AM05 run on trigonal KSrRhF6 (P312) finished: E_form = -2.67 eV atom⁻¹
DFT (r2SCAN) run on orthorhombic LaSO (Cmce) (remark: without LO-TO splitting) finished: maximum zone-center phonon frequency (no LO-TO splitting) = 503 cm-1; vs observed: highest zone-centre phonon 498 cm⁻¹ (powder, Raman)
TASK run on trigonal ordered Ga0.625Al0.375Te0.125Se0.875 (P3m1), at p = 6 GPa finished: computed bandgap energy = 0.58 eV
DFT (r2SCAN) run on monoclinic SrZn3Ga2 (C2/m) finished: E_form = -0.30 eV atom⁻¹
r²SCAN + spin-orbit coupling run on monoclinic ordered Na0.5Li0.5PO3 (C2/c) finished: spin-orbit-induced spin splitting in the valence band = 0.00 meV, spin-splitting parameter α of the valence band = 0.00 eV Å, conduction band spin-splitting energy = 0.00 meV, spin-splitting parameter α of the conduction band = 0.00 eV Å
r²SCAN+rVV10 run on Bi6MnSe10 (R-3m) finished: elastic stiffness C11 = 86.1 GPa, elastic stiffness C12 = 28.3 GPa, elastic stiffness C13 = 20.7 GPa, elastic stiffness C33 = 39.0 GPa, elastic stiffness C44 = 18.7 GPa, elastic stiffness C14 = -8.0 GPa
the Bethe-Salpeter equation (on r²SCAN's bands, from G0W0's gap), with any spin-orbit correction run on Cs2Na3InO4 (P21/c) finished: excitation energy of the lowest optically active exciton, including any spin-orbit correction = 3.92 eV
hybrid DFT (HSE06) run on orthorhombic BaLaCrTiO6 (Pmma) finished: computed lowest direct bandgap = 2.49 eV
DFT (r2SCAN) run on Tm2CuB4O10 (P21/c) finished: density-of-states mass of conduction electrons = 10 m_e, effective density of states in the conduction band at room temperature = 7.9e+20 per cm³, energy of the next same-spin conduction band above the lowest conduction band = 0.00 eV, opposite-spin CB edge relative to the overall CB minimum = 3.65 eV, hole eff. mass = 38 m_e, m_h* (DOS) = 14 m_e
HSE06 + spin-orbit coupling run on monoclinic ordered AgGaTe0.5S1.5 (C2), holes finished: peak τ-scaled power factor σS²/τ at room temperature = 17 ×10¹⁰ W/(m K² s), peak τ-scaled power factor σS²/τ at 600 K = 28 ×10¹⁰ W/(m K² s), peak τ-scaled power factor σS²/τ at 900 K = 32 ×10¹⁰ W/(m K² s)
r²SCAN+rVV10 run on monoclinic Tl2Ag2USe4 (C2/m) finished: ⟨q_Bader⟩(Tl) = 0.57 e, ⟨q_Bader⟩(Ag) = 0.24 e, ⟨q_Bader⟩(U) = 1.94 e, ⟨q_Bader⟩(Se) = -0.89 e
HSE06+BSE run on bromoform (CHBr3) (P6_3) finished: E_b (lowest direct exciton) = 2.249 eV, photon energy of the first optically allowed exciton resonance = 3.477 eV, n_BSE(589 nm) = 1.901